Simulation summary

r2SCAN run on trigonal Te in P3121 finished: cell volume per atom = 35.5 Å³ per atom [measured: volume = 34.00 Å³/atom (diffraction)]
r2SCAN run on Ag₂Nb₄O₇(SeO₃)₄ in P-1, triclinic finished: splitting of the top two valence bands = 0.23 eV
r2SCAN run on FeNiIr in Imm2, orthorhombic finished: shortest Fe–Ir bond length = 2.58 Å, shortest Ni–Ir bond length = 2.58 Å
LDA run on MgCdI₄ in P2/m, monoclinic, sheet, number of layers: 1 finished: energy of cleavage = 0.18 J/m^2